First-principles data

At the a hybrid's calculation of manganese's light (HSE06 ΔSCF on r2SCAN+U's structure, scaled to measurement) level, Zn3B2O6 (space group Pnnm, #58) shows a Mn²⁺ emission energy of 1.81 eV.
According to a hybrid's calculation of manganese's light (HSE06 ΔSCF on r2SCAN+U's structure, scaled to measurement), ordered Ca5Ge2.25Si0.75O11 (space group P1, #1) has a Mn²⁺ emission energy of 2.134 eV.